DFT results

| crystal | space group | case | experiment | functional | remark | highest zone-center phonon frequency [cm-1] |
|---|---|---|---|---|---|---|
| orthorhombic C2 Hf1 Ta2 | Immm | - | - | PET-OMAD-S (machine-learned potential) | without LO-TO splitting | 674 |
| rhombohedral S2 Se1 Sn3 Te3 | R3 | - | - | rev-vdW-DF2 | doubtful: it relaxed to a cell whose proportions differ from the given one's by over 8%; without LO-TO splitting | 220 |
| orthorhombic MoB4 (molybdenum tetraboride) | Immm | - | - | GGA-PBEsol | without LO-TO splitting | 880 |
| PdSe2 | P21/c | - | PdSe2 (orthorhombic puckered pentagonal layered, Pbca): highest zone-centre phonon = 271.5 cm⁻¹ (300 K, Raman) | r2SCAN+rVV10 | without LO-TO splitting | 263 |
| orthorhombic As1 Ir1 S1 | Pca21 | - | - | r²SCAN | without LO-TO splitting | 397 |
| PtNO2F6 | Cmmm | at 4.5 GPa | - | rVV10 | without LO-TO splitting | 2321 |
| Ca5Te4S | Immm | - | - | r2SCAN+rVV10 | without LO-TO splitting | 246 |
| trigonal As4 Ga3 In3 P2 | P3m1 | - | - | GGA-PBEsol | without LO-TO splitting | 347 |
| rhombohedral ordered NbGa0.5Al1.5 | R-3m | - | - | GGA-PBEsol | without LO-TO splitting | 541 |
| γ-copper monoiodide | - | - | highest zone-centre phonon = 133 cm⁻¹ (single crystal, 80 K, Raman) | rVV10 | without LO-TO splitting | 124 |
| monoclinic Li1 Na1 Se3 Zr1 | C2/m | +0.8% (001) biaxial strain | - | r²SCAN | without LO-TO splitting | 277 |
| monoclinic Mn1 S4 Si1 | C2/m | - | - | r2SCAN+rVV10 | without LO-TO splitting | 476 |